Laboratory data

MgRh2O4 (Fd-3m, Z = 8, diffraction) | experimental | unit cell volume 620.7 Å³
TiO2 (I41/amd, Z = 4, powder XRD) | experimental | unit cell volume 136 Å³
Be2SiO4 (phenakite, R-3, hexagonal axes, Z = 18) | experimental | unit cell volume 1112 Å³
Co3Sb4O6F6 (I-43m, Z = 2, 293 K, diffraction) | experimental | unit cell volume 546.5 Å³
Na4Zr2Ge3O12 (R-3, hexagonal axes, Z = 6, diffraction) | experimental | unit cell volume 1735 Å³
CuPH4O5F (P21/c, 48 atoms per cell, 293 K, diffraction) | experimental | unit cell volume 504.4 Å³
Cr2Al (tetragonal MoSi2 type, I4/mmm, Z = 2, 298 K, powder neutron diffraction) | experimental | unit cell volume 77.85 Å³
RbLuO2 (α-NaFeO2 type, R-3m, hexagonal axes, 12 atoms per cell) | experimental | unit cell volume 191.2 Å³